Calculated properties

CuAlSeS (Cc, no. 9) was studied in r²SCAN, where its volume equals 20 Å^3/atom.
Within r²SCAN, Ba6Ir2In (Immm) is found to have a volume of 39 Å^3/atom.
Within r²SCAN, HgZn2S3 (Fdd2) is found to have a volume of 21 Å^3/atom.
When Ga(NO2)(NO3)4 (C2) is measured, the volume is 12.78 Å³/atom (173 K, diffraction). Within r2SCAN+rVV10, Ga(NO$_2$)(NO$_3$)$_4$ (C2, no. 5) is found to have a volume of 12 Å^3/atom.